r2SCAN gives intermetallic MgAu2Zn2Ga2 in C2/m, no. 12 an average net Bader charge per Mg atom of 1.63 e, an average net Bader charge per Au atom of -1.39 e, an average net Bader charge per Zn atom of 0.39 e and an average net Bader charge per Ga atom of 0.18 e.

r2SCAN gives YAgZn2 in Cmcm an interband part of Im ε(ω) at a photon energy of 3 eV of 9.8 and an interband part of Im ε(ω) at a photon energy of 5 eV of 6.3.

r²SCAN+U+rVV10 predicts that sodium lithium chromium bromide (Na3Li3CrBr8) in C2/m, no. 12 has a hull distance of 14 meV atom⁻¹ and a ρ of 3.61 g/cm3.

r²SCAN+rVV10 gives EuAgSb in P63/mmc (remark: metallic, and in good metals electrons carry most of the heat) a Pugh's ductility index (B/G) of 1.59, a compressional wave velocity of 3.46 km/s, a shear wave velocity of 2.02 km/s, a mean sound speed of 2.24 km/s, a Debye temperature TD of 224 K and a minimum lattice thermal conductivity of 0.47 W/(m·K). Experiment gives it a longitudinal speed of sound of 3.43 km/s (hexagonal, Ag site fully occupied, ceramic, ultrasonic pulse receiver), a transverse speed of sound of 2 km/s (hexagonal, Ag site fully occupied, ceramic, ultrasonic pulse receiver) and a Debye temperature of 218 K (hexagonal, Ag site fully occupied, ceramic, from elastic constants, ultrasonic sound velocities).

PBEsol + spin-orbit coupling gives intermetallic Hf2Ag in I4/mmm, no. 139 a TCR at room temperature of 0.35 % per K, a volume resistivity at 77 K of 4.1 uOhm cm, a lowest 8 nm nanowire resistivity among the three axes at room temperature of 44 uOhm cm, a current-weighted electron mean free path at room temperature of 11 nm, a Drude relaxation time at room temperature of 19 fs and an electronic thermal conductivity LσT at room temperature (Wiedemann–Franz) of 36 W/(m·K).

HSE06 + spin-orbit coupling predicts that holes in β-lithium orthotantalate has a Seebeck coefficient (1e+18 cm⁻³ doping, 300 K) of 737 μV K⁻¹, a Seebeck coefficient (1e+19 cm⁻³ doping, 300 K) of 539 μV K⁻¹, a Seebeck coefficient (1e+20 cm⁻³ doping, 300 K) of 343 μV K⁻¹ and a Seebeck coefficient (1e+21 cm⁻³ doping, 300 K) of 162 μV K⁻¹.

PET-OMat-S (machine-learned potential) gives W2Ru3Pt3 in P-6m2 an E_form of -0.2 eV/atom.

r2SCAN gives Ni11GaGe6O24 in P-3m1 (remark: the magnetic order is undecided) a max. atomic moment of 1.64 μB, a saturation magnetization of 0.59 T, an absolute spin polarisation at the Fermi level of 91 % and an energy change from FM to the most stable non-FM ordering of 1 meV per magnetic atom.

r²SCAN+rVV10 gives TbHg(100) (Pm-3m) on a CuAlO2(01-12) (R-3m) substrate (remark: this method failed a lab check: work of separation) a work of separation per unit area of 2.01 J m-2.

r2SCAN gives intermetallic UAu2Al in Pnma, no. 62 a computed fundamental gap including spin–orbit effects of 0.00 eV. Experimentally, UAu2Al (Pnma) has a band gap of 0 eV (YPd2Si type, a metal, no gap).

r²SCAN+rVV10 predicts that P-43m Cu3TaSe4(100) on Cmce Bi2TeO6(010) has a closest atomic contact across the interface of 2.04 angstrom.

HSE06 gives indium gallium aluminum oxide (In5GaAl2O12) in P1, no. 1 a computed bandgap energy of 3.5 eV.

rVV10 gives carbon dioxide (CO2) in R-3c, no. 167 a V/N of 14 Å3/atom. Experiment gives CO2 (Pa-3) a volume of 14.82 Å³/atom (150 K, diffraction).

r2SCAN predicts that intermetallic Co5Ni3Ag2 in Amm2, no. 38 has a computed bandgap energy of 0.0 eV.

r2SCAN predicts that monoclinic gallium(III) sulfide (600 K) has a lattice heat conductivity of 3.6 W/(m·K), a κL (isotopically pure) of 3.6 W/(m·K), a κph with boundary scattering for 100 nm grains of 2.3 W/(m·K), a phononic thermal diffusivity of 2.0 mm²/s, a ρc_v of 1.83 MJ/(m³ K) and a Cv-weighted anharmonic phonon linewidth as % of frequency of 2.6.

r2SCAN predicts that intermetallic ScIr2Ga3 in Cmcm, no. 63 has a computed fundamental gap including spin–orbit effects of 0.00 eV.